Benchmark for AlB2-type VB2 (P6/mmm)

Entropy at 300 K
- calculated, DFT-PBEsol: 30.69 J/(K mol VB2)
- calculated, DFT-PBE: 31.92 J/(K mol VB2)
- calculated, PET-OMAD-S (machine-learned potential): 31.98 J/(K mol VB2)
- expt.: 7.2 cal/(mol K) (standard entropy, 298 K)
- expt.: 30.12 J/(mol K) (standard entropy, 298.15 K)

Young's modulus
- calculated, vdW-DF2: 497 GPa
- calculated, MS2: 608 GPa
- calculated, DFT (LDA): 626.3 GPa
- calculated, DFT-PBE: 565.6 GPa
- calculated, DFT-PBEsol: 599 GPa
- calculated, optB88-vdW: 548 GPa
- calculated, PET-MAD-S 1.6 (machine-learned potential): 540.5 GPa
- calculated, LAK: 603 GPa
- calculated, r2SCANh: 625 GPa
- calculated, DFT-HSE06: 635.5 GPa
- calculated, PBE0: 644 GPa
- calculated, BEEF-vdW: 571 GPa
- calculated, DFT-r2SCAN: 597 GPa
- calculated, HSEsol: 661 GPa
- expt.: 510 GPa

Cohesive energy
- calculated, r2SCAN+rVV10: 6.63 eV/atom
- calculated, DFT-r2SCAN: 6.46 eV/atom
- calculated, DFT-PBE: 6.71 eV/atom
- calculated, the RPA on formation and cohesion (on PBE's orbitals): 6.1 eV/atom
- expt.: 438.2 kcal/mol, or 6.334 eV per atom (derived from formation enthalpy at 298 K)
- expt.: 6.43 eV per atom (hexagonal, atomization energy from thermochemical data at 298 K)

Thermal expansion at 300 K
- calculated, DFT-PBE: 5.782 10⁻⁶/K
- calculated, DFT-r2SCAN: 6.1 10⁻⁶/K
- calculated, r2SCAN, quasi-harmonic to first order: 6 10⁻⁶/K
- calculated, DFT-PBEsol: 5.38 10⁻⁶/K
- calculated, PET-OMAD-S (machine-learned potential): 5.216 10⁻⁶/K
- expt.: 7.56 10⁻⁶/K (hexagonal)

Density
- calculated, r2SCAN+rVV10: 5.2 g/cm³
- calculated, DFT-r2SCAN: 5.18 g/cm³
- calculated, DFT-PBE: 5.117 g/cm³
- calculated, DFT-PBEsol: 5.24 g/cm³
- calculated, revTPSS: 5.22 g/cm³
- expt.: 5.1 g/cm³ (hexagonal, theoretical density)
- expt.: 5070 kg/m³, or 5.07 g/cm³
- expt.: 5.05 g/cm³

Band gap
- calculated, AM05: 0.00 eV
- calculated, DFT (LDA): 0.00 eV
- calculated, DFT-HSE06: 0.00 eV
- calculated, rMS-RPBEl: 0.00 eV
- calculated, LDA+SOC: 0.00 eV
- calculated, BLYP: 0.00 eV
- calculated, GW (G₀W₀@PBEsol): 0.00 eV
- calculated, DFT-PBE: 0.00 eV
- calculated, r2SCAN+D3(BJ)-ATM: 0.00 eV
- calculated, DFT-PBEsol: 0.00 eV
- calculated, TM: 0.00 eV
- calculated, DFT-r2SCAN: 0.00 eV
- calculated, r2SCAN+rVV10: 0.00 eV
- calculated, HLE17: 0.00 eV
- expt.: 0 eV (a metal, no gap)

Bulk modulus
- calculated, SCAN: 303 GPa
- calculated, B3LYP: 292 GPa
- calculated, DFT (LDA): 315.6 GPa
- calculated, r2SCANh: 308 GPa
- calculated, DFT-HSE06: 314 GPa
- calculated, DFT-PBE: 284.5 GPa
- calculated, PBE0: 317 GPa
- calculated, PET-OMAD-S (machine-learned potential): 282.8 GPa
- calculated, DFT-r2SCAN: 296 GPa
- calculated, LAK: 297 GPa
- calculated, RPBE: 272 GPa
- calculated, PBE+D3: 302 GPa
- calculated, DFT-PBEsol: 299.5 GPa
- calculated, MS2: 299 GPa
- expt.: 262 GPa (high-pressure X-ray diffraction)
- expt.: 286 GPa

Resistivity at 300 K
- calculated, DFT-r2SCAN: 8.053 μΩ cm
- calculated, phonons alone in r2SCAN, at 300 K: 8.04 μΩ cm
- calculated, DFT-PBEsol: 7.39 μΩ cm
- expt.: 13 μΩ cm
- expt.: 41 μΩ cm (295 K)
- expt.: 23 μΩ cm (298 K)

Debye temperature
- calculated, DFT-HSE06: 1198 K
- calculated, DFT-PBE: 1131 K
- calculated, PET-MAD-S 1.6 (machine-learned potential): 1120 K
- calculated, PET-OMat-S (machine-learned potential): 1112 K
- calculated, DFT-r2SCAN: 1164 K
- calculated, r2SCAN+rVV10: 1171 K
- calculated, DFT-PBEsol: 1162 K
- calculated, PET-OMAD-S (machine-learned potential): 1111 K
- calculated, DFT (LDA): 1183 K
- expt.: 810 K (calorimetric, low temperature, acoustic modes only convention, low-temperature heat capacity)

Lattice constant c
- calculated, BLYP: 3.098 Å
- calculated, HSEsol: 2.955 Å
- calculated, r2SCANh: 2.991 Å
- calculated, SCAN: 3.015 Å
- calculated, DFT-PBE: 3.028 Å
- calculated, DFT-PBEsol: 2.988 Å
- calculated, revTPSS: 2.993 Å
- calculated, RPBE: 3.047 Å
- calculated, DFT-HSE06: 2.979 Å
- calculated, DFT (LDA): 2.962 Å
- calculated, r2SCAN+D4: 2.996 Å
- calculated, r2SCAN0: 2.962 Å
- calculated, DFT-r2SCAN: 3.014 Å
- calculated, PBE0: 2.976 Å
- expt.: 3.07 Å (C32)
- expt.: 3.056 Å (powder, 300 K, X-ray diffraction)
- expt.: 3.055 Å (C32 (AlB2 type))